In experiments on NiAs (P63/mmc), the volume is 14.07 Å³/atom (diffraction). DFT-PBE gives nickeline (nickel arsenide) a volume of 15 Å³ per atom.
As measured, unstrained GaN (P63mc) has a volume of 11.52 Å³/atom (diffraction). PET-OMat-S (machine-learned potential) gives GaN (gallium(III) nitride) (under uniaxial strain of -2% in the [0001] direction) a volume of 12 Å³ per atom.
DFT-PBE gives W7Ir11Zn2 in Pmm2 a volume of 15 Å³ per atom.
In experiments on unstrained CdTe (F-43m), the volume is 34.01 Å³/atom (diffraction). DFT-PBEsol gives CdTe (cadmium telluride) (under uniaxial strain of +1.5% in the [001] direction) a volume of 34 Å³ per atom.